Simulation summary

HSE06 predicts that Sr4YSc7O16 (space group Pm) (remark: doubtful: the cell isn't fully relaxed) has an energy of formation of -3.49 eV per atom.
As measured, Ba(OH)2 (P21/c) has a formation enthalpy of -946.5 kJ/mol, or -1.962 eV per atom. r2SCAN gives monoclinic Ba(OH)2 (space group #14) an energy of formation of -1.94 eV per atom.
SCAN predicts that Cu3Au-type HfRh3 has an energy of formation of -0.82 eV per atom.
r2SCAN+rVV10 predicts that YZrFeGe2 (space group C2/m) has an energy of formation of -0.61 eV per atom.